Calculated properties

At the r2SCAN+D3(BJ) level, fcc Ar [Fm-3m] (+1.6% biaxial strain in the (111) plane) (remark: doubtful) shows a hole effective mass m_h* harmonically averaged over directions of 2.867 m0. According to HSE06, a neutral S vacancy in orthorhombic CaMnOS [Cmc21] (32-atom simulation cell, with respect to the elemental phases) (remark: not the ground state) has a formation energy E_f of 4.3 eV. At the r2SCAN+rVV10 level, orthorhombic SrCaZnBi2 [Cmc21] (at T = 600 K) shows a frequency ω at which the normalized cumulative κ_L reaches 50% of 31 1/cm and a frequency ω at which the normalized cumulative κ_L reaches 90% of 128 1/cm. According to r2SCAN+rVV10 shifted to the HSE06 gap, In4S3 [Pnnm] has a theoretical offset of the absorption onset above the band gap of 0.04 eV, a direct optical absorption onset E_onset at 10 μm⁻¹ of 1.98 eV, a 589 nm absorption coefficient due to k-conserving transitions of 13 per μm and an ideal PCE at 0.5 μm absorber thickness (direct transitions only) of 28.1 %. At the r2SCAN level, rhombohedral Sr4HfO6 [R-3c] shows an in-plane electron effective mass m*_ab of 7.6 m0 and a c-axis electron effective mass of 0.76 m0. At the r2SCAN level, hexagonal NbNiCuAl [P63mc] shows a resistivity ρ at 300 K of 76 μΩ-cm. According to r2SCAN+U, a neutral W vacancy in rhombohedral Hf3W2(PO4)6 [R3] has a vacancy-induced Δμ_tot of 0.00 μB. At the r2SCAN level, orthorhombic ErCuS2 [Pnma] shows an electron effective mass m_n* (density of states) of 2.0 m0, an effective conduction band density of states (300 K) of 6.8e+19 cm⁻³, an energy separation to the next conduction band of 0.00 eV, a hole mass of 1.2 m0, a hole density-of-states effective mass of 1.1 m0 and a valence-band effective DOS at 300 K of 3e+19 cm⁻³. At the r2SCAN level, orthorhombic Ba2SiN2 [Cmce] shows a modulus of rigidity (G) of 20.2 GPa, a Young's modulus of 53.9 GPa, a Poisson ratio of 0.33, a volumetric mass density of 5.05 g/cm^3, a bulk modulus under hydrostatic loading of 50.4 GPa and an A_U of 1.5. At the r2SCAN+rVV10 level, tetragonal V5Si3(110)/rhombohedral SmSI(0001) shows a shortest interfacial contact distance of 2.89 angstrom and an interfacial dipole energy of 0.47 eV. According to r2SCAN, orthorhombic Sr2Rh2CuGe3 [Amm2] has a Rh 4d orbital occupancy per atom of 8.4, a Rh 4d-band center vs. E_F (occupied states) of -2.89 eV, a Cu 3d orbital occupancy per atom of 9.8, a Cu 3d-band center vs. E_F (occupied states) of -3.19 eV, a Ge 4s orbital occupancy per atom of 1.5 and a Ge 4s-band center vs. E_F (occupied states) of -8.91 eV. According to r2SCAN, LaCu4P3 [P4/mmm] (remark: metallic, and in good metals electrons carry most of the heat) has a B/G of 2.40, a longitudinal wave speed c_L of 5.15 km/s, a transverse wave speed c_T of 2.67 km/s, a Debye sound velocity v_D of 2.99 km/s, a Debye temperature of 354 K and a minimum phonon thermal conductivity of 0.93 W/m-K. According to HSE06, monoclinic RbYP4O12 [P21/c] has a theoretical direct gap E_g^dir of 7.59 eV and a theoretical E_g (with SOC) of 7.58 eV. According to r2SCAN+SOC, a neutral Sb vacancy (next to 1 Al and 3 In) in monoclinic In5Al2As4Sb3 [Cm] (28-atom simulation cell, with respect to the elemental phases) has a formation energy E_f of 2.7 eV. According to HSE06 with spin–orbit coupling, electrons in monoclinic BaAl4O7 [C2/c] has a thermopower at 600 K for a doping level of 1e+18 cm⁻³ of -474 uV/K, a thermopower at 600 K for a doping level of 1e+19 cm⁻³ of -279 uV/K and a thermopower at 600 K for a doping level of 1e+20 cm⁻³ of -110 uV/K. In experiments on CdTe (F-43m), the volume is 34.01 Å³/atom (diffraction). According to Stillinger-Weber (force field), orthorhombic CdTe [Pmmn] has a V/N of 40 A^3/atom. According to r2SCAN+rVV10 with HSE06 band edges, tetragonal HgCdTe2(100) [zincblende (110)] deposited on monoclinic V2O5(001) has a VBO (HgCdTe2 relative to V2O5) of 2.54 eV and a CBO (HgCdTe2 relative to V2O5) of 0.14 eV. At the r2SCAN level, hexagonal VCrCo6 [P-6m2] shows a net magnetization of 0.4 Bohr magnetons per atom. At the r2SCAN+U level, monoclinic FeCO3 [C2/c] (at T = 300 K) shows a median phonon MFP for thermal transport of 12 nm, a median heat-carrier speed of 3.1 km/s and a τ_median of heat-conducting phonons of 3.6 ps. At the r2SCAN level, F on O's site next to Li on Ga's site in β-Ga2O3 [C2/m] shows an E(2+/+) - E_VBM of -0.51 eV, an E(+/0) - E_VBM of 0.32 eV and an E(0/-) - E_VBM of 0.60 eV. At the r2SCAN level, Mn3FePdNi3 [P4mm] shows a net magnetization of 2.2 Bohr magnetons per atom. At the PBEsol level, tetragonal BaFe2C2 [I4/mmm] shows an electronic DOS in a window of about ±0.2 eV centered on the Fermi energy of 0.659 states/eV per atom, a VRH shear modulus G of 70.37 GPa, a Young's modulus (Voigt–Reuss–Hill average) of 179.0 GPa, an elastic constant C11 of 292.8 GPa, an elastic constant C12 of 102.2 GPa and an elastic constant C13 of 64.24 GPa. According to r2SCAN+U, rhombohedral Cs2ZnNiF6 [R-3m] has a theoretical E_g of 4.9 eV. At the MACE-MPA-0 (machine-learned potential) level, monoclinic Sc3SiSe2 [C2/c] shows a formation energy per atom of -1.4 eV per atom.